Calculated properties

With r²SCAN+D4, we obtain for monoclinic Br2 Cu1 in P21/c a ΔE_f of -0.39 eV/atom. Measurements on Br2 Cu1 (C2/m) find a formation enthalpy of -33.8 kcal/mol (298 K).

With r2SCAN meta-GGA, we obtain for cubic In1 La3 Os1 in Pm-3m a volume per atom of 34.0 Å3/atom.

With r2SCAN meta-GGA, we obtain for hexagonal Li3 Pd2 Pt1 in P-62m a theoretical density of 8.70 g/cc, a signed distance to the hull of all other phases (positive above) of 2 meV per atom, a cohesive energy of 3.59 eV/atom and a N(E_F) of 0.37 per eV per atom.

Calculations on monoclinic I3 Ir1 in C2/m with r²SCAN+rVV10 yield a theoretical density of 7.26 g/cc, a signed distance to the hull of all other phases (positive above) of -99 meV per atom and a cohesive energy of 3.19 eV/atom. In experiments on it, the density is 7.4 g/cm³ (monoclinic).

With Tersoff (force field), we obtain for tetragonal Ge1 Si3 in P-4m2 (under biaxial strain of -2.4% in the (001) plane, other dimensions fixed) an energy relative to the unstrained structure of 16.39 meV per atom and a mean in-plane stress σ_∥ (positive = tensile) of -5.570 GPa.

With r²SCAN+U, we obtain for monoclinic Cr1 H1 Mn1 O4 in Pc a theoretical density of 4.84 g/cc and a signed distance to the hull of all other phases (positive above) of 7 meV per atom.

Calculations on monoclinic Cs1 H2 O4 P1 in P21/m with MACE-MPA-0+D3(BJ) (machine-learned potential) yield a volume per atom of 14.7 Å3/atom. In the lab, it shows a volume of 14.67 Å³/atom (diffraction).

Calculations on stannite-type Cu2ZnGeTe4 with HSE06 hybrid DFT yield a net magnetization of 0.00 Bohr magnetons per atom.

Calculations on RbTeO3 in Fm-3m with r2SCAN meta-GGA yield a high-frequency dielectric constant ε_∞ (r2SCAN) of 8.14.

Calculations on trigonal Al2 Ni2 Si1 in P-3m1 with r2SCAN meta-GGA yield a theoretical density of 5.13 g/cc, a signed distance to the hull of all other phases (positive above) of 15 meV per atom, a cohesive energy of 4.82 eV/atom and a N(E_F) of 0.24 per eV per atom.

Calculations on rhombohedral Co3 Os1 Sb12 in R-3 with PBEsol, at 300 K with vibrations yield a finite-temperature volume V at 300 K (DFT-PBEsol, vibrations included) of 23.51 Å3/atom.

With DFT (PBE), we obtain for a (1 1 0)-oriented orthorhombic Si4 Ta1 Zr1 surface in F222 (4.3 Å thick layer) an electron work function of 3.93 eV.

Calculations on orthorhombic Mg2 Si1 Y1 in Cmcm with DFT (PBE) yield a ΔE_f of -0.30 eV/atom.

Calculations on tetragonal C3 Si2 Ta1 in I-4m2 with PET-OMAD-S (machine-learned potential) yield a ΔE_f of 0.02 eV/atom.

With DFT (PBE), we obtain for Sc3TlC in Pm-3m a theoretical density of 6.18 g/cc, a signed distance to the hull of all other phases (positive above) of -199 meV per atom, a cohesive energy of 5.08 eV/atom and a N(E_F) of 0.08 per eV per atom.

Calculations on hexagonal B1 Li1 Mg1 in P63/mmc with r2SCAN meta-GGA yield a K_0 of 44 GPa.

Calculations on trigonal C2 Si1 W1 in P3m1 with r2SCAN meta-GGA yield a density of states N(E) averaged over approximately E_F ± 0.2 eV of 0.253 states/eV per atom, a ⟨v_F⟩ of 4.809 10⁵ m/s, a direction-averaged Drude plasma frequency of 3.839 eV, a bare in-plane plasma frequency ω_p,ab of 3.816 eV, a free-carrier plasma energy in the c direction of 3.885 eV and a product of resistivity and electron mean free path, averaged over directions of 17.58 10⁻¹⁶ Ω m².

Calculations on tetragonal Ba2 O6 Os1 Sc1 in P4/mmm with r2SCAN meta-GGA yield a maximum atomic magnetic moment μ_max of 1.13 μ_B, a net magnetization of 0.00 T and an E(lowest non-FM order) − E(FM) of -163 meV per magnetic atom.

Calculations on SrIrSi in P4/nmm with r2SCAN meta-GGA yield a theoretical density of 6.91 g/cc, a cohesive energy of 5.35 eV/atom and a N(E_F) of 0.447 per eV per atom.

With an optimally tuned hybrid, we obtain for rhombohedral Be1 K4 P2 in R-3m a theoretical electronic band gap of 2.62 eV.

Calculations on monoclinic Cl4 Cu2 F2 Pt1 in C2/m with r²SCAN+rVV10 yield a net magnetization of 0.00 Bohr magnetons per atom.

Calculations on monoclinic O2 Sb1 Tl1 in C2/c with r²SCAN+rVV10 yield a lowest zone-centre optical mode frequency of 55 cm^-1 and a highest zone-centre phonon wavenumber with the longitudinal-optical (LO) correction of 632 cm^-1.

With r2SCAN meta-GGA, we obtain for rhombohedral Cl1 Cr2 Cu1 Se3 in R-3m a volume per atom of 20.7 Å3/atom.

With r²SCAN+rVV10, we obtain for MnS2 in R-3m an E_exf of 19.4 meV/Å².